Calculated properties

K2NiF4-type ZnRb2F4 in I4/mmm / DFT-r2SCAN / magnetization M: 0.00 μB per atom
BP in P63mc / DFT-PBE / magnetization M: 0.00 μB per atom
Mn4LiAsTe3 in P222_1, transition: Néel / r2SCAN+rVV10 fit to orders / Curie–Weiss temperature Θ_CW from exchange parameters fitted to magnetic orderings: -2189 K / magnon bandwidth W from a fit to the energies of magnetic configurations: 140 meV / spin-wave velocity (total-energy mapping): 39.5 km/s
AlHf3B4 in P-6m2 / DFT-r2SCAN / phonon-limited resistivity at 300 K along the most conductive direction (r2SCAN): 16.29 μΩ·cm / resistivity ratio of the least conductive to the most conductive direction at the r2SCAN level: 1.88 / phonon contribution to the resistivity at 77 K (Ziman formula, r2SCAN meta-GGA): 2.26 μΩ·cm / r2SCAN relative temperature coefficient of the electron-phonon resistivity, d(ln ρ)/dT, at 300 K: 0.41 % per K / electron transport lifetime τ_tr at 300 K (Drude model, r2SCAN): 16.3 fs / r2SCAN plasma frequency: 3.94 eV
Nb3TiC4 in Pm-3m / DFT-PBEsol / volumetric mass density: 7.236 g/cm^3 / mean nearest-neighbour (NN) spacing: 2.207 angstrom / a-axis lattice constant: 4.413 angstrom / average distance from Ti to its 6 nearest neighbors: 2.207 angstrom / average distance from Nb to its 6 nearest neighbors: 2.207 angstrom
KSn4(PO4)3 in F-43c / DFT-HSE06 / calculated band gap E_g: 4.83 eV
IrCu in P-6m2 / DFT-r2SCAN / lowest zone-centre optic mode frequency (negative when imaginary): 103.3 cm^-1 / ab-plane electron-phonon resistivity at 300 K: 19.25 μΩ·cm / phonon-limited resistivity along the c axis at 300 K: 37.54 μΩ·cm / λ_ep: 0.550 / electron mean free path λ (300 K): 3.326 nm
rock-salt BaTe, +2% (001) biaxial strain / DFT-r2SCAN / mean atomic volume: 45.6 Å^3/atom; vs expt.: unstrained BaTe (Fm-3m): volume 42.62 Å³/atom (diffraction)
SrZn2Ag in P4/mmm / DFT-r2SCAN / mean atomic volume: 21.6 Å^3/atom
Ag2TeSe2S in Cmc2_1 / HSEsol / calculated minimum vertical gap between the valence and conduction bands: 1.87 eV / calculated band gap with SOC: 1.80 eV / volumetric mass density: 5.83 g/cm^3 / energy above the lowest-energy combination of other phases: 10 meV per atom
AlH3TeO6 in P1 / r2SCAN+rVV10 / magnetization M: 0.00 μB per atom
HgK2Te in Fm-3m / r2SCAN+rVV10 / magnetization M: 0.00 μB per atom
LiNbAs in Pnma / DFT-r2SCAN / magnetization M: 0.00 μB per atom
Pt in Fm-3m, at a pressure of 2.5 GPa / DFT-r2SCAN / mean atomic volume: 15.2 Å^3/atom; vs expt.: Pt (Fm-3m) at ambient pressure: volume 15.09 Å³/atom (diffraction)
GaScN2 in P3m1, with the lattice vectors of ScInN2 / DFT-PBEsol / C33: 142.1 GPa / C44: 56.17 GPa / Poisson's ratio ν_H in the Hill approximation: 0.216 / polycrystalline longitudinal elastic wave velocity v_l: 6.218 km/s / polycrystalline transverse sound velocity: 3.741 km/s / θ_D^el: 501.9 K
TaW2MoC4 in Pmm2 / DFT-PBEsol / lowest zone-centre optic mode frequency (negative when imaginary): 153.1 cm^-1 / λ_ep: 0.347 / electron mean free path λ (300 K): 8.505 nm
NiAs-type CrSb in P63/mmc, (11-20) surface, 4.0 Å film / DFT (LDA) / density of states within about 0.4 eV of the Fermi energy: 0.533 states/eV per atom / spin polarization around the Fermi energy: 61.63 % / largest local magnetic moment (spin contribution): 3.605 μ_B
PbCs2Cl6 in Fm-3m, -1.2% (001) biaxial strain / DFT-PBEsol / lowest zone-centre optic mode frequency (negative when imaginary): 42.40 cm^-1
HfFe2CoO6 in R3 / r2SCAN+U / calculated minimum vertical gap between the valence and conduction bands: 2.58 eV
orthorhombic FeLaO3, double counting: following, kelvin: 600 / PBEsol+DMFT at 600 K / magnetic-ion character at the poorer band edge in DMFT, set to 0 if gapless or if a wide band determines the gap: 40 %
zinc-blende AlAs, -1% (111) biaxial strain / MS2 / effective mass of electrons: 0.32 m_0; vs expt.: unstrained AlAs (zincblende, F-43m): electron mass 0.35 m_e (300 K)
NaCuF3 in Ibam / DFT-r2SCAN / volumetric mass density: 3.97 g/cm^3 / energy above the lowest-energy combination of other phases: 28 meV per atom / cohesive energy: 3.81 eV atom⁻¹
NaN3 in R-3m, uniaxial strain ∥ [0001]: +2% / DFT-r2SCAN / a-axis lattice constant: 3.560 angstrom / c-axis length: 15.58 angstrom / volumetric mass density: 1.894 g/cm^3 / mean nearest-neighbour (NN) spacing: 1.509 angstrom / shortest bond length from Na to its first coordination sphere: 2.497 angstrom / maximum first-shell bond length around sodium: 2.497 angstrom; vs expt.: unstrained NaN3 (F5_1, trigonal, R-3m): a = 3.646, c = 15.214 Å; unstrained NaN3 (hexagonal, R-3m): density 1.846 g/cm³ (293 K)
PbSb2O6-type MnSb2O6 / r2SCAN+rVV10 / calculated minimum vertical gap between the valence and conduction bands: 1.28 eV; vs expt.: MnSb2O6 (P321): band gap 1.78 eV (nanostructure, photoacoustic spectroscopy)
BeP2O5F2 in C2/c / r2SCAN+rVV10 / volumetric mass density: 2.68 g/cm^3 / energy above the lowest-energy combination of other phases: -7 meV per atom / cohesive energy: 5.36 eV atom⁻¹
vacancy-ordered double perovskite Cs2SnCl6 in Fm-3m, at 4.5 GPa / GLLB-SC (remark: doubtful) / harmonic average of the effective mass of holes over crystal directions: 1.262 m_0
Zn3LiAsSe2 in Imm2 / a calculation of effective masses (r2SCAN on HSE06's structure, without spin-orbit coupling) / minimum eigenvalue of the hole effective-mass tensor: 0.20 m_0 / hole effective mass in the heaviest direction: 8.63 m_0 / separation ΔE between the top valence band and the next lower band at the hole band edge: 0.11 eV / closest approach in energy of the next band to the lowest conduction band in the vicinity of the CBM: 1.90 eV / smallest energy separation to the next band among states near the valence band maximum: 0.05 eV / direction-averaged effective mass of electrons or holes, whichever is heavier (r2SCAN): 0.47 m_0
Ba3FeIrO7 in I4mm / r2SCAN+U / volumetric mass density: 7.28 g/cm^3 / electronic DOS g(E_F): 0.258 per eV per atom
Sn3InBa in I4mm / anisotropic Eliashberg theory in PBEsol / superconducting critical temperature T_c (anisotropic Migdal–Eliashberg): 1.6 K
δ-HfN, +2% (001) biaxial strain / SevenNet-0 (machine-learned potential) / lowest zone-centre optic mode frequency (negative when imaginary): 308.9 cm^-1
AlInO3 in R3m, -0.5% (0001) biaxial strain / DFT-PBEsol / lowest zone-centre optic mode frequency (negative when imaginary): 179.6 cm^-1 / mean phonon thermal conductivity κ_ph at a temperature of 300 K: 28.06 W/m·K / basal-plane (⊥ c) lattice thermal conductivity at T = 300 K: 30.50 W/m·K / c-axis component of the lattice thermal conductivity tensor at 300 K: 23.17 W/m·K / Tr(κ_L)/3 at 300 K with zero isotopic mass variance: 28.11 W/m·K
ReTiF8 in Cmmm / DFT-r2SCAN / volumetric mass density: 5.24 g/cm^3 / energy above the lowest-energy combination of other phases: 81 meV per atom / cohesive energy: 4.79 eV atom⁻¹